First-principles data

PBEsol run on MgSn2HgSe4 (Cmmm) finished: atomic volume = 24 Å³/atom
r²SCAN run on orthorhombic YbPdPt4 (Cmmm) finished: atomic volume = 18 Å³/atom
PET-OMAD-S (machine-learned potential) run on monoclinic SnGe5SiC (Pm) finished: atomic volume = 20 Å³/atom
PBEsol+D3(BJ) run on tetragonal Al4P3Bi (I-42m) finished: atomic volume = 22 Å³/atom
r²SCAN run on tetragonal Sc4AsS4 (I4/m) finished: atomic volume = 20 Å³/atom
r²SCAN run on rhombohedral SrHfO3 (R-3c) finished: atomic volume = 14 Å³/atom
r²SCAN run on La2FeSi4 (Amm2) finished: atomic volume = 21 Å³/atom
HSE06+D3(BJ) run on triclinic Ta2TiSnS8 (P-1) finished: atomic volume = 19 Å³/atom
optPBE-vdW run on monoclinic SnGeSSe3 (P21/m), (100) plane strained biaxially by +3% finished: atomic volume = 26 Å³/atom
PBEsol run on cubic ordered MgTe0.75S0.25 (P-43m) finished: atomic volume = 30 Å³/atom
r²SCAN+rVV10 run on (H3O)8NiSn3Cl24·32H2O (P-1) finished: atomic volume = 11 Å³/atom
r²SCAN run on Ca4HfTa3N8 (R-3m) finished: atomic volume = 12 Å³/atom
r²SCAN run on tetragonal Ti4RhCu (P4/mmm) finished: atomic volume = 15 Å³/atom
PBEsol run on tetragonal Ir4Ru5 (I4/mmm) finished: atomic volume = 14 Å³/atom
CHGNet 0.3.0 (machine-learned potential) run on V5Mo3 (P4/mmm) finished: atomic volume = 14 Å³/atom
HSE06 run on orthorhombic VRh (Cmmm), +0.8% axial strain in the [001] direction finished: atomic volume = 13 Å³/atom [lab value: unstrained VRh (P4/mmm): volume = 13.58 Å³/atom (diffraction)]
r²SCAN+U run on monoclinic ZnCoF4 (P21/c) finished: atomic volume = 12 Å³/atom
r²SCAN run on tetragonal Pd2AgCu3 (P4/mmm) finished: atomic volume = 14 Å³/atom
PBEsol run on NiCuAg5Zn (Pmmm) finished: atomic volume = 15 Å³/atom
rev-vdW-DF2 run on monoclinic Hf2TiSe4Te2 (C2/m) finished: atomic volume = 26 Å³/atom
r²SCAN run on (Bi0.75La0.25)2O2Te (I4/mmm), random-alloy phase finished: atomic volume = 21 Å³/atom
MS-PBEl run on triclinic SrAs2Se2S2 (P1) finished: atomic volume = 30 Å³/atom
r²SCAN run on Na2WTe4O12 (C2/c) finished: atomic volume = 14 Å³/atom
r²SCAN+SOC run on orthorhombic TaWMo (Amm2) finished: atomic volume = 16 Å³/atom